Simulation summary

r²SCAN+U gives triclinic Pb7Fe7F34 (P-1, No. 2) a magnetic polarization J of 0.10 T.

r²SCAN+U gives tetragonal InTiMoO6 (P42nm, No. 102) a net magnetic moment μ of 0.00 μB per atom.

DFT (r2SCAN) predicts that monoclinic NaNbS6 (Cc, No. 9) has a powder SHG coefficient of 7.00 pm/V, a largest second-harmonic generation d coefficient for all-parallel polarisations of 11.1 pm/V and a Miller's delta of 0.060 pm/V.

r²SCANh gives rhombohedral Ga5P2As2Sb (R3m, No. 160) a calculated Eg^dir of 0.661 eV.

DFT (PBEsol) gives rhombohedral In5Ga2N5As2 (R3m, No. 160) (pressure: 3 GPa) a lowest optical phonon frequency at Γ (imaginary shown as negative) of 16.77 cm^-1.

DFT (r2SCAN) predicts that triclinic Rb4SnO4 (P-1, No. 2) (300 K) has a phonon frequency below which 50% of the heat is carried for a grain size of 100 nm of 33 cm^-1 and a phonon frequency below which 90% of the heat is carried for a grain size of 100 nm of 129 cm^-1.

DFT (r2SCAN) gives monoclinic LaCrO4(OH) (P21/c, No. 14) (300 K) a lattice thermal conductivity along the a axis within a single 100 nm grain of 1.5 W/m-K and a lattice thermal conductivity along the c axis within a single 100 nm grain of 1.5 W/m-K.

r²SCAN with HSE06 band edges gives N on O's site in K-phase YSiO2N (C2/c) (site 8f at 0.16 0.48 0.7) (remark: By its imaginary polar vibration the perfect crystal would distort at 0 K, and these numbers are for the undistorted form) a trap level Et − Ev (+/0) of 1.14 eV, a trap depth Ec − Et (+/0) of 4.63 eV, a trap level Et − Ev (0/-) of 1.45 eV and a trap depth Ec − Et (0/-) of 4.32 eV.

r²SCAN+U gives cubic SrMn4F12 (Im-3m, No. 229) an ε′(633 nm) of -0.29 and an ε″(633 nm) of 0.23.

r²SCAN+rVV10 gives triclinic C9H13N5O3 (P-1, No. 2) a distance to the convex hull of 132 meV atom⁻¹, a cohesive energy of 4.75 eV/atom and a D_calc of 1.56 g/cm³.

r²SCAN+rVV10 gives orthorhombic CsBaTa3Ru8In2Sn5 (Pmm2, No. 25) a Wulff-shape surface energy Σγ_hkl A_hkl/ΣA_hkl of 0.44 J m-2, a fraction of the Wulff shape covered by the predominant {hkl} family of 77 %, a flatness of the crystal's equilibrium form of 6.83, an equilibrium crystal shape (ECS) elongation of 1.01, a Wulff crystal sphericity of 0.52 and a formation energy of a 5 nm nanoparticle of -0.194 eV/atom.

DFT (r2SCAN) gives tetragonal K2SbF6 (P42/mnm, No. 136) a Vzz(K) of 1.10 ×10²¹ V/m², an EFG asymmetry parameter η at the K site of 0.68, a K quadrupolar coupling magnitude of 1.60 MHz, a highest zero-field quadrupole resonance frequency of the K nuclei of 0.860 MHz, a Vzz(Sb) of 2.73 ×10²¹ V/m² and an EFG asymmetry parameter η at the Sb site of 0.57.

DFT (r2SCAN) gives cubic TaMnRuGe (F-43m, No. 216) a n(Ge 4s) per atom summed over filled states of 1.3, a VBM-referenced center of mass of the occupied Ge 4s partial DOS of -10.58 eV, a n(Ge 4p) per atom summed over filled states of 2.9 and a VBM-referenced center of mass of the occupied Ge 4p partial DOS of -5.00 eV.

hybrid DFT (HSE06) gives trigonal Cd3Se2Te (P3m1, No. 156) a lowest optical phonon frequency at Γ (imaginary shown as negative) of 20.41 cm^-1.

r²SCAN+U predicts that cubic Rb4CaPu3O12 (Im-3m, No. 229) has an atomic volume of 16.0 Å3/atom.

PET-OMat-S (machine-learned potential) gives orthorhombic Na2InGaH4 (Amm2, No. 38) a lowest optical phonon frequency at Γ (imaginary shown as negative) of 46.78 cm^-1.

DFT (r2SCAN) gives triclinic LaVN3 (P1, No. 1) an elastic constant C11 of 171 GPa, an elastic constant C12 of 97.7 GPa, an elastic constant C13 of 92.2 GPa, an elastic constant C22 of 156 GPa, an elastic constant C23 of 68.8 GPa and an elastic constant C33 of 155 GPa.

DFT (r2SCAN) predicts that orthorhombic Sc2MgB6 (Cmmm, No. 65) has an electrical resistivity due to phonon scattering at room temperature in the direction of highest conductivity (r²SCAN plus any spin-orbit coupling correction) of 6.79 μΩ-cm.

hybrid DFT (HSE06) gives the (110) surface of MgTaNi2 (P4/mmm) (6.5 Å film) a DOS near EF (about ±0.2 eV) of 0.369 states/eV per atom.

DFT (r2SCAN) gives Ca3YRh8 (R3m) an optical reflectivity R at 450 nm of 57 %, an optical reflectivity R at 550 nm of 67 %, an optical reflectivity R at 633 nm of 74 % and an optical reflectivity R at 650 nm of 74 %.

Experimentally, unstrained MoSe2 (P63/mmc) has a thermal conductivity of 35 W/(m K) (in the basal plane, 295 K, time-domain thermoreflectance), a thermal conductivity of 30 W/(m K) (in the basal plane, 295 K, frequency-domain magneto-optical Kerr effect) and a thermal conductivity of 2.5 W/(m K) (along c, 295 K, time-domain thermoreflectance). rev-vdW-DF2 gives 3R-MoSe2 (R3m) (-2.4% uniaxial strain along [0001]) a lowest optical phonon frequency at Γ (imaginary shown as negative) of 166.6 cm^-1, an average lattice thermal conductivity at room temperature of 28.03 W/m-K, an in-plane (⊥ c) lattice thermal conductivity at room temperature of 39.60 W/m-K, a c-axis κ_lat at room temperature of 4.894 W/m-K and an isotropic average of the lattice thermal conductivity tensor at room temperature in the absence of isotopic disorder of 30.66 W/m-K.

optB88-vdW predicts that triclinic C4N5S3 (P-1, No. 2) has a calculated electronic band gap of 0.00 eV.

r²SCAN with HSE06 band edges gives Al vacancy in CuAlTeS (Cc) an unpaired electron count at charge -2 of 1 and an unpaired electron count at charge -3 of 0.00.

DFT (r2SCAN) gives monoclinic AgGa5Se8 (C2, No. 5) (600 K) a lattice thermal conductivity κL of 1.3 W/m-K, a κ_lat without phonon-isotope scattering of 1.3 W/m-K, a lattice thermal conductivity at a grain size of 100 nm of 0.91 W/m-K, a lattice thermal diffusivity of 0.78 mm²/s, a volumetric heat capacity at constant volume of 1.64 MJ/(m³ K) and a heat-capacity-weighted anharmonic phonon linewidth as a percentage of frequency of 3.3.